With r²SCAN, we obtain for CsO12Sb3Zn4 in R3 a formation enthalpy of -1.66 eV per atom.
Calculations on the barium uranium plutonium oxide Ba2UPuO6 in I4/m with r2SCAN+U yield a formation enthalpy of -3.46 eV per atom.
With r²SCAN, we obtain for strontium orthoplumbate in I4/mmm a formation enthalpy of -2.22 eV per atom. Experiment gives Sr2PbO4 (Pbam) a formation enthalpy of -1565 kJ/mol (powder, 298.15 K, isoperibol solution calorimetry in 6M HCl).
With r2SCAN+rVV10, we obtain for CdCl2O2Ra2 in C2/m a formation enthalpy of -2.41 eV per atom.
Calculations on the magnesium vanadium oxide MgV3O7 in Pnma with r2SCAN+U yield a formation enthalpy of -2.57 eV per atom.
Calculations on intermetallic MgZn2Ga in P4/mmm with r²SCAN yield a formation enthalpy of -0.04 eV per atom.
Calculations on CdHg5S4Te2 in P3m1 with WC yield a formation enthalpy of -0.28 eV per atom.
With r²SCAN, we obtain for intermetallic Hf2MoGa in P4/mmm a formation enthalpy of -0.34 eV per atom.
With PBEsol, we obtain for As2B3Ga2N3 in Cm a formation enthalpy of -0.13 eV per atom.
Calculations on Ga5Sb3SnTe in P1 with r2SCAN+rVV10 yield a formation enthalpy of -0.19 eV per atom.
Calculations on a random substitutional alloy of YTi0.625Al0.375O3 in Pnma with r2SCAN+U yield a formation enthalpy of -3.63 eV per atom.
With MS-PBEl, we obtain for Al2Au2Ni2TaZr in P3m1 a formation enthalpy of -0.53 eV per atom.